Calculated properties

Q: What does r2SCAN meta-GGA give for VSi (space group P213)?
A: The calculated energy gap is 0.00 eV.

Task: estimate the r²SCAN+U+rVV10 result for CuSO4·3H2O (space group Cc).
Answer: volume per atom 8.6 Å³/atom
In the lab, it shows a volume of 8.85 Å³/atom (diffraction).

Q: What does r2SCAN meta-GGA give for CaC4Se4 (space group I41/amd) (remark: doubtful)?
A: The electron band mass is 0.64 m0.

Task: estimate the r2SCAN meta-GGA result for AgAsTeO6 (space group P-31c).
Answer: density 5.82 g/cm³, energy relative to competing phases -27 meV atom⁻¹ and cohesive energy (E_coh) 3.77 eV/atom

Q: What does r2SCAN meta-GGA give for Li4ReO5 (space group P-1)?
A: The electric field gradient Vzz at Re is -7.00 ×10²¹ V/m², the asymmetry parameter η of the Re EFG tensor is 0.69, the absolute value of eQV_zz/h at the rhenium nucleus is 328 MHz and the position of the highest-frequency peak in the rhenium NQR spectrum is 91.4 MHz.

Task: estimate the HSE06 hybrid DFT result for Co in place of Ti at the interface of Ti5Si3(0001) on Si(111) (1.95×10¹⁴ per cm²) (remark: another sort of site lies lower; a nearly equal site gives another shift; an idealized interface; the same calculation in r2SCAN failed its lab check).
Answer: ΔφBn, doped minus clean interface -0.10 eV

Task: estimate the r²SCAN+rVV10 result for FeV5Te12 (space group P21/m).
Answer: magnetization M 0.51 Bohr magnetons per atom

Q: What does r2SCAN meta-GGA give for Ti5MoN6 (space group P63/mmc)?
A: The calculated energy gap is 0.00 eV.

Q: What does r²SCAN shifted to the HSE06 gap give for K(H2SO4)(HSO4) (space group P21/c)?
A: The direct-transition absorption onset at α = 1 × 10⁴ cm⁻¹ is 9.04 eV, the calculated onset–gap separation (E_onset − E_gap) is 1.31 eV, the direct-transition absorption onset at α = 10 × 10⁴ cm⁻¹ is 9.92 eV, the 589 nm absorption coefficient due to k-conserving transitions is 0.00 per μm and the ideal solar cell efficiency η (thickness L = 0.5 μm, direct absorption) is 0.0 %.

Q: What does r2SCAN meta-GGA give for rock-salt RbF (space group Fm-3m)?
A: The calculated smallest direct gap is 6.47 eV.
As measured, it has a band gap of 10.0 eV (cubic NaCl).

Q: What does r²SCAN+rVV10 shifted to the HSE06 gap give for K2Tl2Se2S (space group C2/m)?
A: The long-wavelength refractive index is 3.78, the electronic contribution to the dielectric constant is 14.3, the static electronic birefringence is 3.217, the birefringence at 589 nm is 2.928, the direct-transition absorption onset at α = 1 × 10⁴ cm⁻¹ is 0.59 eV and the calculated onset–gap separation (E_onset − E_gap) is 0.15 eV.

Q: What does DFT (PBEsol) give for the (100) surface of ZrRu2Si2 (space group I4/mmm) (4.1 Å film)?
A: The surface energy γ is 2.51 J/m².

Q: What does r2SCAN meta-GGA give for TiPd5Pt6 (space group Immm)?
A: The mean atoms-in-molecules (AIM) basin volume for Ti is 8.7 Å^3, the mean atoms-in-molecules (AIM) basin volume for Pd is 14.2 Å^3 and the mean atoms-in-molecules (AIM) basin volume for Pt is 16.7 Å^3.

Q: What does r2SCAN meta-GGA give for La4PdSn8 (space group Pmm2)?
A: The La 5d projected DOS at the Fermi level (states/eV per La atom) is 0.44, the La 4f projected DOS at the Fermi level (states/eV per La atom) is 0.064, the Pd 4d projected DOS at the Fermi level (states/eV per Pd atom) is 0.17, the Sn 5s projected DOS at the Fermi level (states/eV per Sn atom) is 0.024 and the Sn 5p projected DOS at the Fermi level (states/eV per Sn atom) is 0.29.

Q: What does DFT (PBEsol) give for NbMoCN (space group R3m)?
A: The wavenumber of the lowest-lying optical phonon at the Brillouin zone centre (negative if imaginary) is 162.9 1/cm.

Q: What does HSE06 hybrid DFT give for the N_O-H_i complex in bixbyite indium(III) oxide (space group Ia-3) (remark: shallow levels aren't counted)?
A: The lowest stable charge state is 0 e.

Task: estimate the r2SCAN meta-GGA result for Ti3MnFe4 (space group P4/mmm).
Answer: average imaginary part of the interband relative permittivity (800–2500 nm) 38

Q: What does r²SCAN+rVV10 give for ZrSe2S (space group P21/m) (at 300 K)?
A: The third-order force as a percentage of the second-order force for classical thermal displacements is 17, the four-phonon percentage of the total scattering rate of heat-carrying phonons is 8 and the percentage contribution of tunneling to thermal conductivity is 1.

Task: estimate the r2SCAN meta-GGA result for layered perovskite strontium pyroniobate (space group Cmc21).
Answer: K0 110 GPa

Q: What does r²SCAN+rVV10 give for Te (space group R-3)?
A: The average self-force constant of Te is 68 N/m.

Q: What does r²SCAN+rVV10 give for BaCaGa4O8 (space group Imm2)?
A: The magnetization M is 0.00 Bohr magnetons per atom.

Q: What does r²SCAN+rVV10 give for Ge3S2Cl2 (space group C2/m)?
A: The E_exfol is 24.2 meV/Å², the exfoliation energy E_exf is 97 meV atom⁻¹, the monolayer ionization potential is 5.52 eV and the electron affinity of an isolated layer is 3.71 eV.

Task: estimate the r²SCAN+rVV10 with HSE06 band edges result for Ni_Sn in K3Na2SnP3 (space group Cmce).
Answer: zero-phonon transition energy for hole capture by the q = -1 defect 0.95 eV, reorganisation energy λ for hole capture by a centre of charge -1 0.29 eV, average phonon energy ⟨ħω⟩ for hole trapping at a defect of charge -1 24 meV, HR factor S, lower limit (h⁺ capture, charge state -1) 11.8, classical nonradiative hole-trapping barrier (defect charge -1 before capture) 0.38 eV and peak emission energy Eem for hole capture at charge -1 (if radiative) 0.66 eV

Q: What does r2SCAN meta-GGA give for La3Fe7Al2 (space group R-3m)?
A: The volume per atom is 17.6 Å³/atom.